Compound	Space group	System	Functional	Remark	Result	expt.
wurtzite GaN	P63mc	Be on Ga's site next to Li on Ga's site	HSE06	the host may rearrange around Be_Ga–Li_Ga(0)	binding energy of the complex (positive means attraction) for (Be_Ga–Li_Ga)⁰ from Be_Ga⁰ + Li_Ga⁰ 1.13 eV	-
NaAg₂AlF₈	C2/m	-	r²SCAN	-	maximum spin moment within an atomic sphere 0.56 μ_B	-
Mg₂RhIrO₈	Cmmm	evaluated at temperature T = 600 K	r²SCAN	-	median speed of heat-carrying phonons along the highest-κ direction 3.4 km/s; median lifetime of phonons carrying heat along the best-conducting direction 4.6 ps	-
ScZr₂Ni₂	C2/m	-	r²SCAN	-	R(450 nm) 53 %; R(550 nm) 52 %; R(633 nm) 54 %; R(650 nm) 55 %	-
WNi₆Zn	P4/mmm	(001) biaxial strain, ε = -1%	PET-OMat-S (machine-learned potential)	-	lowest optical phonon frequency at Γ (imaginary shown as negative) 126.8 cm-1	-
SnZrNb₂S₈	P3m1	substitutional aluminum on the tin site (AlSn), 1 of 4 replaced	r2SCAN+D3(BJ)	-	a 3.508 Å; cell parameter along the c axis 23.25 Å; average distance from the impurity site to the 6 nearest atoms 2.423 Å; lattice volume change on a per-atom basis -1.966 %	-
In₄Si	P4̄3m	-	r²SCAN	-	crystal density 5.92 g/cm^3; E_hull (compound itself excluded from the hull) 251 meV atom⁻¹; cohesive energy 2.60 eV atom⁻¹; density of states at the Fermi energy 0.24 per eV per atom	-
La₂PtGe₃	Pmm2	-	r²SCAN	-	V/N 23.3 A^3/atom	-
VPt₄	I4/m	-	r²SCAN	-	shear modulus μ 97.5 GPa; Young's modulus of elasticity 258 GPa; Poisson coefficient 0.33; crystal density 18.6 g/cm^3; bulk modulus of elasticity 246 GPa; elastic anisotropy index Aᵁ 0.53	-
WOCl₄	I4	-	HSE06+BSE	-	binding energy of the lowest zero-momentum exciton 1.113 eV; optical gap (lowest bright exciton) 2.034 eV	-
KLaCdCl₆	P3̄1c	-	r2SCAN+rVV10 shifted to the HSE06 gap	-	n_∞ 1.69; electronic contribution to the dielectric constant 2.87; 589 nm refractive index 1.72; long-wavelength Δn 0.027; refractive-index anisotropy at 589 nm 0.030; Abbe number 39	-
ordered CdTe₀.₇₅S₀.₂₅	Pmm2	-	HSE06 + SOC	-	n_i(600 K) 1.5e+14 cm⁻³; n_i(900 K) 1.4e+16 cm⁻³	-
CoRh₂Pt₅	Fmmm	-	r2SCAN + SOC	-	μ₀H_a 12 T; dimensionless magnetic hardness (κ) 3.10; upper limit of the energy product 79 kJ/m³; total spin magnetisation (μ₀M_spin) 0.63 T	-
ZrSn₂S₂Se₄	C2/m	under 1 GPa pressure	rVV10	-	lowest optical phonon frequency at Γ (imaginary shown as negative) 24.43 cm-1	-
Mg₂PdGa₃	P6₃/mmc	-	r²SCAN	-	unscreened Drude plasma energy 5.52 eV; smallest principal Drude plasma energy ħω_p 5.44 eV; lowest plasmon energy ħω_pl 14.74 eV; localised surface plasmon Q factor (−ε_1/ε_2) for 633 nm light 0.58; solar energy absorption of an opaque layer 30 %; fraction of daylight transmitted by a 10-nm-thick film 14 %	-
Ni₃CuGe	Cmcm	-	r²SCAN	-	copper electric field gradient (V_zz) -3.25 ×10²¹ V/m²; (V_xx − V_yy)/V_zz at the Cu site 0.11; Cu NQCC (absolute value) 17.3 MHz; max. NQR freq. (Cu) 8.65 MHz; germanium electric field gradient (V_zz) -2.28 ×10²¹ V/m²; (V_xx − V_yy)/V_zz at the Ge site 0.33	-
Ruddlesden-Popper Sr2TiO4	I4/mmm	-	PBE0	-	calculated E_gap 4.31 eV	band gap 3.52 eV (powder, 295 K, diffuse reflectance)
KCu(CO₃)F	Pmc2₁	-	r²SCAN	-	rms displacement of F along the a axis at 298 K 0.096 Å; root-mean-square displacement of fluorine atoms along b at 298 K 0.159 Å; 298 K rms displacement ⟨u_c²⟩^(1/2) of fluorine atoms 0.172 Å	-
ordered LaIr₂Sn₁.₅Ge₀.₅	P4̄m2	-	r²SCAN	-	elastic stiffness C11 190 GPa; elastic stiffness C12 110 GPa; elastic stiffness C13 116 GPa; elastic stiffness C33 208 GPa; elastic stiffness C44 39.3 GPa; elastic stiffness C66 34.2 GPa	-
CaN₄	Pnma	-	r²SCAN	-	formation energy per atom -0.30 eV atom⁻¹	-
BaAg₂	I4₁/amd	-	r²SCAN	-	unscreened Drude plasma energy 3.59 eV; smallest principal Drude plasma energy ħω_p 3.09 eV; lowest plasmon energy ħω_pl 7.22 eV; localised surface plasmon Q factor (−ε_1/ε_2) for 633 nm light 0.66; solar energy absorption of an opaque layer 39 %; fraction of daylight transmitted by a 10-nm-thick film 42 %	-
Na2SnSe3	P21/c	-	r2SCAN+rVV10	-	elastic stiffness C11 27.6 GPa; elastic stiffness C12 9.2 GPa; elastic stiffness C13 11.5 GPa; elastic stiffness C22 36.2 GPa; elastic stiffness C23 12.5 GPa; elastic stiffness C33 33.8 GPa	-
Ca₂SeS₂	C2/m	-	HSE06	-	calculated E_gap 1.80 eV	-
PdAl₂	Fm3̄m	(001) biaxial strain, ε = +3.6%	HSE06	without LO-TO splitting	maximum zone-center phonon frequency (no LO-TO splitting) 311 cm-1	-
ordered Sn₀.₁Ge₀.₃Si₀.₆	Imm2	(100) biaxial strain, ε = +1.5%	r2SCAN+rVV10	-	V/N 22.5 A^3/atom	-
Ba₃Sr₃Ag₂Zn	Amm2	-	r²SCAN	-	density of states at the Fermi energy 0.83 per eV per atom	-
LiTiTe₂(112̄0) surface	P3̄m1	film 9.7 angstroms in thickness	GGA-PBEsol	-	D(E) averaged from about 0.2 eV below to about 0.2 eV above E_F 0.388 states/eV per atom; largest atomic spin magnetic moment 0.000 μ_B	-
Li₂TaO₃	C2/m	-	r2SCAN + SOC	The undoped crystal's own electrons and holes change the coefficient by 10 μV/K or more up to 10¹⁸ per cm³ at 600 K and up to 10¹⁹ at 900 K, and the second set's often at heavier doping and lower temperature too. Those values hang on the gap, and on giving electrons and holes the same relaxation time. r2SCAN usually makes a gap too narrow. HSE06 gives these bands a gap of 1.46 eV	intrinsic Seebeck coefficient along the direction of highest electrical conductivity at 600 K -24 uV/K; intrinsic Seebeck coefficient along the direction of highest electrical conductivity at 900 K -38 uV/K; thermoelectric power of the undoped crystal along its second-best conducting axis at 600 K 475 uV/K; thermoelectric power of the undoped crystal along its second-best conducting axis at 900 K 394 uV/K; intrinsic thermopower along the third most conductive direction at 600 K -468 uV/K; intrinsic thermopower along the third most conductive direction at 900 K -324 uV/K	-
amorphous La2O3	-	Pt on La's site, mean over sites	HSE06	this method failed its lab check; a learned potential made the glass	(-2/-3) thermodynamic transition level above the valence band edge 2.29 eV; (-2/-3) thermodynamic transition level below the conduction band edge 2.46 eV; (+1/-1) thermodynamic transition level above the valence band edge 1.65 eV; (+1/-1) thermodynamic transition level below the conduction band edge 3.09 eV; (-1/-3) thermodynamic transition level above the valence band edge 2.70 eV; (-1/-3) thermodynamic transition level below the conduction band edge 2.05 eV	-
Cu2ZnGe0.375Sn0.625S4	I-42m	random alloy	r²SCAN	-	V/N 19.3 A^3/atom	-
NaAg₂CeCl₆	P2₁/c	-	r2SCAN+U	-	mean Bader effective charge Q_B of Na 0.89 e; mean Bader effective charge Q_B of Ag 0.63 e; mean Bader effective charge Q_B of Ce 2.10 e; mean Bader effective charge Q_B of Cl -0.71 e	-
Yb₃Ni₆Si₂	Im3̄m	-	r²SCAN	-	bulk modulus B_0 113 GPa	-